Calculated properties

compound & space group & system & theory & remark & result & measured \\
\hline
Mn2CoInN & P4/mmm & - & DFT-r2SCAN & - & interband imaginary permittivity ε″ at 3 eV 14; interband imaginary permittivity ε″ at 5 eV 7.7 & - \\
RuRh$_6$Pt & No. 123 & - & DFT-r2SCAN & - & average Bader volume per Ru atom 13.4 Å^3; average Bader volume per Rh atom 13.6 Å^3; average Bader volume per Pt atom 15.9 Å^3 & - \\
ZrAs & Fm-3m & - & DFT-r2SCAN & - & 4d orbital population per Zr atom (occupied states) 3.1; band center ε_4d − E$_F$ of occupied Zr states -3.38 eV; 4s orbital population per As atom (occupied states) 1.5; band center ε_4s − E$_F$ of occupied As states -12.04 eV; 4p orbital population per As atom (occupied states) 3.8; band center ε_4p − E$_F$ of occupied As states -4.12 eV & - \\
CsNiI$_3$ & No. 194 & - & r2SCAN+U+rVV10 & - & largest on-site spin moment (sphere-integrated) 1.54 μB; energy by which the best altermagnetic configuration is favored over the best non-altermagnetic one -3.5 meV per magnetic atom & - \\
ScRu$_3$Al$_2$ & No. 65 & - & DFT-r2SCAN & - & theoretical band-gap energy 0.0 eV & - \\
Mg$_6$Ir$_2$Ag & No. 164 & - & HSE12s & - & mean atomic volume 17 Å3/atom & - \\
C$_{13}$H$_{11}$FO$_4$ & No. 2 & - & r2SCAN + SOC & - & spin-orbit-induced spin splitting in the valence band 0.00 meV; valence-band spin-splitting constant 0.00 eV Å; spin splitting of the conduction band 0.00 meV; conduction-band spin-splitting coefficient α 0.00 eV Å & - \\
LaNiSb & F-43m & at 300 K & DFT-r2SCAN & - & wavenumber below which vibrational modes carry 50% of the heat current 71 cm^-1; wavenumber below which vibrational modes carry 90% of the heat current 147 cm^-1 & - \\
Sr2Ag5Zn2 & P4/mmm & - & DFT-r2SCAN & - & 4d orbital population per Ag atom (occupied states) 9.9; band center ε_4d − E$_F$ of occupied Ag states -5.05 eV; 3d orbital population per Zn atom (occupied states) 10; band center ε_3d − E$_F$ of occupied Zn states -7.50 eV & - \\
Pd$_7$Ga & No. 225 & - & GFN1-xTB (tight binding) & - & G$_{Hill}$ 18.96 GPa; VRH Young's modulus 54.46 GPa; stiffness matrix element C11 155.0 GPa; stiffness matrix element C12 135.8 GPa; stiffness matrix element C44 29.78 GPa; Poisson's ratio (Voigt–Reuss–Hill average) 0.436 & - \\
CoMn$_2$O$_6$ & No. 64 & - & r2SCAN+U+rVV10 shifted to the HSE06 gap & - & refractive index n along [100] at λ = 589 nm 3.03; index of refraction along b at a wavelength of 589 nm 2.98; refractive index along the c axis at 589 nm 2.34 & - \\
AgAu$_2$NbTe$_4$ & No. 111 & - & DFT-HSE06 & - & theoretical band-gap energy 1.5 eV & - \\
orthorhombic BaAg$_2$ (011)/tetragonal Zr$_3$GeO$_8$ (101) & - & - & r2SCAN+rVV10 & this method failed a lab check: work of separation & work of separation 1.70 J m-2 & - \\
Pt$_3$Co deposited on amorphous Al$_2$O$_3$ & - & - & r2SCAN with HSE06 band edges & a learned potential made the glass; doubtful & p-type barrier height 3.263 eV & - \\
Ba$_4$Nb$_2$TeO$_{12}$ & No. 160 & - & DFT-r2SCAN & - & n$_o$ 2.121; n$_c$ 2.002 & - \\
Au$_8$Al$_2$Bi & No. 12 & - & DFT-r2SCAN & - & magnitude of the Bi quadrupole coupling constant 189 MHz; highest nuclear quadrupole resonance frequency of bismuth 31.2 MHz & - \\
Pt$_{12}$AlSn$_3$ & No. 123 & - & DFT-r2SCAN & - & ρλ figure of merit along the worst transport axis 90.3 ×10⁻¹⁶ Ω m² & - \\
Al$_{0.375}$In$_{0.625}$As/InP heterostructure (substrate: In$_{0.5625}$Ga$_{0.4375}$As(001)) & - & - & HSE06 + SOC & - & ΔE$_c$ (InP relative to Al0.375In0.625As) -0.048 eV; ΔE$_v$ (Al0.375In0.625As relative to InP) 0.268 eV; theoretical E$_g$(Al0.375In0.625As) 1.145 eV; theoretical E$_g$(InP) 1.365 eV & - \\
RbNbCl$_6$ & No. 15 & - & r2SCAN+rVV10 & - & energy above the hull (EAH) 0.0 meV atom⁻¹; E$_{coh}$ 3.76 eV atom⁻¹; crystal density 3.05 g/cm^3 & - \\
Sr–Ti–O glass (20 at.% Sr, 20 at.% Ti and 60 at.% O) & - & Cl incorporated on the O site (Cl$_{O}$), site-averaged & DFT-r2SCAN & the same calculation in HSE06 failed its lab check; a learned potential made the glass & (+/0) defect level above the top of the valence band 3.17 eV; acceptor ionization energy (0/−) 3.53 eV; (+/−) defect level above the top of the valence band 3.35 eV & - \\
demicheleite-(I) (BiSI) & Pnma & - & BLYP & it relaxed far from the starting structure & enthalpy of formation -0.4 eV atom⁻¹ & formation enthalpy = -121.7 kJ/mol (powder, 298 K, EMF of concentration cells) \\
Cs$_2$NaMnF$_6$ & No. 139 & for T = 300 K & r2SCAN+U & - & wavenumber below which vibrational modes carry 50% of the heat current 40 cm^-1; wavenumber below which vibrational modes carry 90% of the heat current 187 cm^-1 & - \\
ferroelectric orthorhombic HfO$_2$ & - & Al-La pair (Al$_{Hf}$–La$_{Hf}$) & PBE0 & the host may rearrange around Al_Hf–La_Hf(+1); the host may rearrange around Al_Hf–La_Hf(0) & (+/0) defect level above the top of the valence band 0.78 eV & - \\
HfGaGe & No. 74 & - & r2SCAN+SOC & - & density of electronic states g(E) within roughly 0.2 eV on either side of the Fermi level 0.497 states/eV per atom & - \\
wurtzite GaN & P63mc & Cd on Ga's site next to Li on Ga's site & DFT-HSE06 & the host may rearrange around Cd_Ga–Li_Ga(0) & metastable acceptor ionization energy (0/−) 1.23 eV; metastable (0/−) defect level below the bottom of the conduction band 1.96 eV & - \\
Ga$_4$Se$_3$S & No. 8 & shear strain of +1.5% between the [010] and [100] directions & HSE06@PBE & - & theoretical min. direct gap 1.891 eV & - \\
BiZrTaO$_6$ & No. 163 & - & DFT-r2SCAN & - & Fröhlich polaron constant α of conduction electrons 2.57; polaronic binding energy of a conduction electron 173 meV; polaron mass for electrons 1.5 mₑ; Fröhlich α (holes) 2.08; hole polaron binding energy 138 meV; m* (hole polaron) 0.86 mₑ & - \\
PdGaGe & No. 216 & - & DFT-r2SCAN & - & unscreened Drude plasma frequency ħω_p 7.35 eV; lowest-energy plasmon 14.62 eV; solar absorptivity of the opaque material 33 %; T$_{vis}$ of a 10 nm film 18 %; absorptive part ε$_2$ of the interband dielectric function averaged from 800 to 2500 nm 15 & - \\
C$_{15}$H$_5$BBr$_2$Cl$_4$F$_2$N$_2$O & No. 2 & - & r2SCAN+rVV10 & - & 2p orbital population per C atom (occupied states) 2.6; carbon 2p band centre (filled states only, valence band top at zero) -5.15 eV; 1s orbital population per H atom (occupied states) 0.7; hydrogen 1s band centre (filled states only, valence band top at zero) -5.53 eV; 2p orbital population per B atom (occupied states) 1.0; boron 2p band centre (filled states only, valence band top at zero) -7.12 eV & - \\
Si & C2/m & +2% uniaxial strain along [100] & DFT (LDA) & - & theoretical min. direct gap 0.496 eV & unstrained Si (phase not stated): smallest direct gap = 3.4 eV (4 K) \\
KSrBeCl5 & C2/c & - & r2SCAN+rVV10 & - & nearest-neighbour bond length d(Be–Cl) 2.04 Å; nearest-neighbour bond length d(Sr–Cl) 2.75 Å; nearest-neighbour bond length d(K–Cl) 2.95 Å & - \\
CuP$_4$N$_7$ & No. 31 & - & DFT-r2SCAN & - & modulus of elasticity in shear 92.5 GPa; Young modulus 227 GPa; Poisson's ratio 0.22; crystal density 3.40 g/cm^3; modulus of hydrostatic compression 135 GPa; universal anisotropy factor A$_U$ 0.38 & - \\